Laboratory data

Cu2CdSnTe4 (tetragonal, I-42m, 16 atoms per cell) by measurement -> cell volume V 470.8 Å³
MnFe2O4 (spinel (jacobsite), Fd-3m, Z = 8, natural mineral, near-ideal composition, X-ray diffraction) by measurement -> cell volume V 615.2 Å³
BaC2O4N8H6 (C2/c, 84 atoms per cell, 298 K, diffraction) by measurement -> cell volume V 871.6 Å³
GeIr (Pnma, 8 atoms per cell, 295 K, powder X-ray diffraction) by measurement -> cell volume V 123 Å³